Compound; Space group; Case; experiment; Theory; Remark; Result
beta-Al2TiO5; Cmcm; -; heat capacity 136.4 J/(mol K) (298 K); a learned potential, harmonic, at constant volume, without any electrons' part, on a structure that the potential relaxed and DFT didn't; -; harmonic heat capacity at 298 K by a learned potential 132.8 J/(mol K)
Ba₃PtAu₂; Cmmm; -; -; r²SCAN; -; "energy above hull 33 meV/atom; cohesive energy 3.90 eV/atom; states at Fermi level 0.55 per eV per atom; unenhanced Sommerfeld coefficient 7.80 mJ/(mol K²); density 9.15 g/cm³; formation energy with spin-orbit coupling -0.753 eV/atom"
PdNi₂Sn₄; C2/m; -; -; PBEsol+DMFT; -; electronic heat capacity coefficient γ 6.489 mJ/(mol K²)
Ti6CrSb2; Amm2; -; -; PBEsol+DMFT; -; electronic heat capacity coefficient γ 23.742 mJ/(mol K²)
enargite Cu₃AsS₄; -; -; standard entropy 257.6 J/(mol K) (enargite, 298.15 K); r²SCAN; -; "vibrational entropy (50 K) 27.2 J/(mol K); vibrational entropy (100 K) 81.6 J/(mol K); vibrational entropy (200 K) 178.4 J/(mol K); vibrational entropy (298 K) 248.0 J/(mol K); vibrational entropy (600 K) 380.8 J/(mol K); vibrational entropy (1000 K) 480.8 J/(mol K)"
Mg₂Ag₂Ga; C2/m; -; -; r²SCAN; -; "energy above hull 30 meV/atom; cohesive energy 2.55 eV/atom; states at Fermi level 0.28 per eV per atom; unenhanced Sommerfeld coefficient 3.35 mJ/(mol K²); density 6.12 g/cm³"
Ho₂Zn(SO₄)₂(TeO₃)₂; P1̄; -; -; r²SCAN; -; "vibrational entropy (50 K) 38 J/(mol K); vibrational entropy (100 K) 126 J/(mol K); vibrational entropy (200 K) 292 J/(mol K); vibrational entropy (298 K) 426 J/(mol K); vibrational entropy (600 K) 722 J/(mol K); vibrational entropy (1000 K) 968 J/(mol K)"
Zr₃TaC₄; Cmmm; -; -; r²SCAN; -; "vibrational entropy (50 K) 6.4 J/(mol K); vibrational entropy (100 K) 30.4 J/(mol K); vibrational entropy (200 K) 89.6 J/(mol K); vibrational entropy (298 K) 142.4 J/(mol K); vibrational entropy (600 K) 260.8 J/(mol K); vibrational entropy (1000 K) 357.6 J/(mol K)"
SrRhSn₄; Cmcm; -; -; r²SCAN; -; "energy above hull 35 meV/atom; cohesive energy 3.85 eV/atom; states at Fermi level 0.41 per eV per atom; unenhanced Sommerfeld coefficient 5.82 mJ/(mol K²); density 7.37 g/cm³; formation energy with spin-orbit coupling -0.468 eV/atom"
ω-Zr; P6/mmm; -; Zr (hcp, P63/mmc): standard entropy 38.9 J/(mol K) (298 K); r²SCAN; -; "vibrational entropy (50 K) 3.9 J/(mol K); vibrational entropy (100 K) 13.6 J/(mol K); vibrational entropy (200 K) 28.2 J/(mol K); vibrational entropy (298 K) 37.6 J/(mol K); vibrational entropy (600 K) 54.7 J/(mol K); vibrational entropy (1000 K) 67.4 J/(mol K)"
In₃GaBi₄; P4̄3m; -; -; r2SCAN+rVV10; -; "energy above hull 85 meV/atom; cohesive energy 2.59 eV/atom; states at Fermi level 0.55 per eV per atom; unenhanced Sommerfeld coefficient 10.48 mJ/(mol K²); density 8.02 g/cm³; formation energy with spin-orbit coupling 0.055 eV/atom"
VZrCN; P4mm; -; -; PBEsol+DMFT; -; electronic heat capacity coefficient γ 9.568 mJ/(mol K²)
Y₅Fe₂S₂; Cmcm; -; -; r²SCAN; -; "energy above hull 154 meV/atom; cohesive energy 4.84 eV/atom; states at Fermi level 0.56 per eV per atom; unenhanced Sommerfeld coefficient 11.88 mJ/(mol K²); density 5.18 g/cm³"
Ca₂LaNi₂Pt₇; R3̄m; -; -; r²SCAN; -; "energy above hull 6 meV/atom; cohesive energy 5.62 eV/atom; states at Fermi level 0.50 per eV per atom; unenhanced Sommerfeld coefficient 14.2 mJ/(mol K²); density 13.26 g/cm³; formation energy with spin-orbit coupling -0.843 eV/atom"
Ba4SrFeOs2O12; P4; element: Sr; -; HSE06, harmonic, at constant volume; -; harmonic heat capacity at 298 K by HSE06 412 J/(mol K)
V₂Ga; -; film, in (110) orientation,, roughly 11 Å in thickness, outermost Ga sites occupied by Al; -; PBEsol+DMFT; -; electronic heat capacity coefficient γ 17.103 mJ/(mol K²)
AuNiO2; R-3m; -; -; PBEsol+DMFT; -; electronic heat capacity coefficient γ 28.412 mJ/(mol K²)
TaCo₄; I4/m; -; -; PBEsol+DMFT; -; electronic heat capacity coefficient γ 38.840 mJ/(mol K²)
PtAl with Co on 1 of 12 Pt sites and Ga on 6 of 12 Al sites; -; -; -; r²SCAN; -; "volume change on forming from the elements -10.2 %; heat of formation -0.845 eV/atom; energy above competing phases 0.015 eV/atom"
Na₂FeRuO₆; P2₁/c; -; -; r2SCAN+U; -; "energy above hull 101 meV/atom; states at Fermi level 0.27 per eV per atom; unenhanced Sommerfeld coefficient 6.3 mJ/(mol K²); density 4.63 g/cm³"
Sc8PdCu2; C2/m; -; -; r²SCAN; -; "energy above hull 25 meV/atom; cohesive energy 4.28 eV/atom; states at Fermi level 0.60 per eV per atom; unenhanced Sommerfeld coefficient 15.5 mJ/(mol K²); density 4.35 g/cm³"
TbPt₂Si₂; I4/mmm; -; -; r²SCAN; 4f levels left out; "energy above hull 74 meV/atom; states at Fermi level 0.52 per eV per atom; unenhanced Sommerfeld coefficient 6.15 mJ/(mol K²); density 11.75 g/cm³; formation energy with spin-orbit coupling -1.080 eV/atom"
VPd₂Al; Fm3̄m; using the VNi₂Al cell parameters; -; PBEsol+DMFT; -; electronic heat capacity coefficient γ 19.384 mJ/(mol K²)
HfTiNi; Cmcm; -; -; r²SCAN; -; "energy above hull 81 meV/atom; cohesive energy 5.49 eV/atom; states at Fermi level 0.73 per eV per atom; unenhanced Sommerfeld coefficient 5.16 mJ/(mol K²); density 9.76 g/cm³; formation energy with spin-orbit coupling -0.259 eV/atom"
NiAl (nickel monoaluminide); C2/m; -; "NiAl (Pm-3m): linear thermal expansion coefficient 14.5 10⁻⁶/K (mean up to 600 C), heat capacity 45.9 J/(mol K) (300 K); NiAl (cubic, Pm-3m): standard entropy 54.1 J/(mol K) (298 K)"; PET-OMAD-S (machine-learned potential); -; "lowest optical phonon at the zone centre (negative if imaginary) 146.9 cm⁻¹; mean linear thermal expansion coefficient at 300 K 11.93 10⁻⁶/K; mean Grüneisen parameter at 300 K 1.772; heat capacity at constant pressure at 300 K 45.12 J/(mol K); entropy at 298.15 K 49.68 J/(mol K)"
InO (indium monoxide); I4/mmm; -; -; GGA-PBEsol; -; "lowest optical phonon at the zone centre (negative if imaginary) 131.2 cm⁻¹; mean linear thermal expansion coefficient at 300 K 6.921 10⁻⁶/K; thermal expansion coefficient across the c axis at 300 K 8.984 10⁻⁶/K; thermal expansion coefficient along the c axis at 300 K 2.795 10⁻⁶/K; mean Grüneisen parameter at 300 K 0.993; heat capacity at constant pressure at 300 K 42.28 J/(mol K)"
Mn₂Fe; I4/mmm; -; -; r²SCAN; -; "energy above hull 84 meV/atom; cohesive energy 3.62 eV/atom; states at Fermi level 0.93 per eV per atom; unenhanced Sommerfeld coefficient 6.57 mJ/(mol K²); density 6.71 g/cm³"
SrZn2In5; Immm; -; -; r²SCAN; -; "energy above hull 76 meV/atom; cohesive energy 2.29 eV/atom; states at Fermi level 0.35 per eV per atom; unenhanced Sommerfeld coefficient 6.64 mJ/(mol K²); density 6.59 g/cm³"
Sc₂Al; P6₃/mmc; -; -; r²SCAN; -; "specific heat at 300 K 0.617 J/(g K); electrons part of heat capacity 2.1 J/(mol K)"
Ce₂WN₄; I4/mmm; -; -; r²SCAN; -; "energy above hull 2 meV/atom; cohesive energy 6.37 eV/atom; states at Fermi level 0.54 per eV per atom; unenhanced Sommerfeld coefficient 8.96 mJ/(mol K²); density 9.01 g/cm³; formation energy with spin-orbit coupling -1.359 eV/atom"
Ba6Mg5Zn; Cmmm; -; -; r²SCAN; -; "energy above hull 37 meV/atom; cohesive energy 1.91 eV/atom; states at Fermi level 0.81 per eV per atom; unenhanced Sommerfeld coefficient 22.9 mJ/(mol K²); density 3.45 g/cm³"
YCo₂Cu; R3m; -; -; r²SCAN; -; "energy above hull 82 meV/atom; cohesive energy 4.45 eV/atom; states at Fermi level 0.49 per eV per atom; unenhanced Sommerfeld coefficient 4.60 mJ/(mol K²); density 6.82 g/cm³"